Computed values

Calculations on In2Se4Sr (space group #70) with r²SCANh (remark: without LO-TO splitting) yield a top optical phonon of 252 cm-1.
Calculations on delta′-NbN (space group P63/mmc) (-0.8% uniaxial strain along [0001]) with r2SCAN meta-GGA yield a density of states within about 0.2 eV of the Fermi level of 0.184 states/eV per atom, a mean Fermi velocity of 4.656 10⁵ m/s, a Drude plasma energy (mean over directions) of 3.195 eV, a Drude plasma energy (in the basal plane) of 3.002 eV, a Drude plasma energy (along c) of 3.550 eV and a resistivity times mean free path, ρλ (mean over directions) of 24.13 10⁻¹⁶ Ω m². As measured, NbN (Fm-3m) has a plasma energy of 10.6 eV (film, ellipsometry) and a plasma energy of 9.15 eV (film, Drude-Lorentz fit to a published dielectric function).